Calculated properties

DFT-LDA predicts that CuAu-ordered In₀.₅Ga₀.₅P (P4̄m2, tetragonal) (under biaxial strain of -1% in the (001) plane) has a volume of 22.1 Å³/atom.
r2SCAN meta-GGA gives RbMnF4 (C2/c) a volume of 15.2 Å³/atom. When RbMnF4 (P21/c) is measured, the volume is 15.33 Å³/atom (293 K, diffraction).
r2SCAN meta-GGA predicts that Mn₂O₃ (P2₁/c, monoclinic) has a volume of 10.6 Å³/atom. In experiments on Mn2O3 (Ia-3), the volume is 10.43 Å³/atom (diffraction).
r2SCAN meta-GGA predicts that MoRePt₂ (Pmm2, orthorhombic) has a volume of 14.9 Å³/atom.